DFT results

Crystal; Space group; Functional; Remark; Result; measured
MgRuSb; P4/nmm, tetragonal; r2SCAN meta-GGA; -; "number of electrons in occupied 4d states per Ru atom 7.8; band center ε_4d − EF of occupied Ru states -2.40 eV; number of electrons in occupied 5s states per Sb atom 1.6; band center ε_5s − EF of occupied Sb states -10.28 eV; number of electrons in occupied 5p states per Sb atom 3.8; band center ε_5p − EF of occupied Sb states -3.93 eV"; -
V2AlC; R-3m, rhombohedral; GGA-PBEsol; -; ΔEf -0.46 eV per atom; V2AlC (P63/mmc): formation enthalpy = -188.3 kJ/mol (298 K, from measured equilibrium temperature)
Na2AgNiF6; P2_1/c, monoclinic; r²SCAN+U; -; "energy above the convex hull 15 meV/atom; calculated density 4.33 g/cm^3"; -
Y4NiTe3; Cmmm, orthorhombic; r²SCAN+rVV10; -; "ħω_p 1.58 eV; RMS Fermi velocity 2.43 ×10⁵ m/s; ρ0λ product 52.0 ×10⁻¹⁶ Ω m²; minimum plasma energy ħω_p 1.41 eV; maximum plasma frequency 1.72 eV; resistivity × MFP along the best axis 48.8 ×10⁻¹⁶ Ω m²"; -
Ba2YMgTe5; Cmc2_1, orthorhombic; r²SCAN+rVV10; -; "ħω_p 1.38 eV; RMS Fermi velocity 2.06 ×10⁵ m/s; ρ0λ product 57.0 ×10⁻¹⁶ Ω m²; minimum plasma energy ħω_p 1.17 eV; maximum plasma frequency 1.68 eV; resistivity × MFP along the best axis 38.7 ×10⁻¹⁶ Ω m²"; -
Sr2CuZn2P3; P63/mmc; r2SCAN meta-GGA; -; "energy above the convex hull 0.0 meV/atom; crystal binding energy relative to isolated atoms 3.46 eV per atom; calculated density 4.67 g/cm^3"; -
CsRb2LaI6; R3, rhombohedral; r²SCAN+rVV10; -; "size of the La NMR quadrupolar coupling CQ 3.88 MHz; position of the highest-frequency peak in the lanthanum NQR spectrum 0.831 MHz"; -
NbIrCo2; P4/mmm, tetragonal; PET-OMat-S (machine-learned potential); -; lowest zone-center optical phonon frequency (negative if imaginary) 139.4 cm⁻¹; -
ordered Ca2Ge0.5Si0.5; R-3m, rhombohedral; r2SCAN meta-GGA; -; "energy above the convex hull 0.0 meV/atom; crystal binding energy relative to isolated atoms 3.45 eV per atom; calculated density 2.35 g/cm^3"; -
MgFeVO4; P4_1, tetragonal; r²SCAN+U; -; "effective valence band density of states (300 K) 1.9e+20 cm^-3; valence-band separation Ev1 − Ev2 within the VBM spin channel 0.00 eV; energy distance to the opposite-spin VBM 1.39 eV"; -
AlPSe3S; P1; r²SCAN+rVV10 shifted to the HSE06 gap; -; "principal refractive index at 589 nm (axis inclined 25° to c) 2.54; refractive index n at 37° from [010] (λ = 589 nm) 2.60; real part of the refractive index at 589 nm with the electric field 30° off the a axis 2.64"; -
Sc2Co2Si; Immm, orthorhombic; r2SCAN meta-GGA; -; avg. Im ε_inter for λ from 800 to 2500 nm 30; -
LiAgPbF6; P312, trigonal; SevenNet-0 (machine-learned potential); -; "elastic modulus C44 5.42 GPa; Voigt-Reuss-Hill Poisson ratio ν_VRH 0.421; isotropic aggregate VP 2.710 km s⁻¹; transverse elastic wave velocity in the polycrystal 1.001 km s⁻¹; elastic-constant Debye temperature TD 137.3 K"; -
non-crystalline Si0.78Al0.22O0.515N0.916; -; r²SCAN+rVV10; a learned potential made the glass; "cv (harmonic, 100 K) 0.189 J g⁻¹ K⁻¹; cv (harmonic, 150 K) 0.344 J g⁻¹ K⁻¹; cv (harmonic, 200 K) 0.486 J g⁻¹ K⁻¹; cv (harmonic, 250 K) 0.609 J g⁻¹ K⁻¹; cv (harmonic, 300 K) 0.713 J g⁻¹ K⁻¹; cv (harmonic, 400 K) 0.867 J g⁻¹ K⁻¹"; -
wurtzite MgS; -; r2SCAN meta-GGA; -; "high-frequency dielectric constant 3.76; minimum optical phonon frequency at q = 0 93 cm⁻¹; highest zone-centre vibrational frequency including the LO shift 436 cm⁻¹; mean wavenumber of the polar vibrational modes 332 cm⁻¹"; MgS (rock-salt, Fm-3m): electronic permittivity = 5.11
PbMgGe2Cl8; P-1; r²SCAN+rVV10; -; "CB effective mass mn* within the layers 1.3 m_e; density-of-states mass of conduction electrons 1.7 m_e; 300 K effective density of conduction-band states NC 5.7e+19 cm^-3; energy of the next conduction band above the lowest one 0.17 eV; hole eff. mass 2.2 m_e; hole effective mass parallel to the layers 2.8 m_e"; -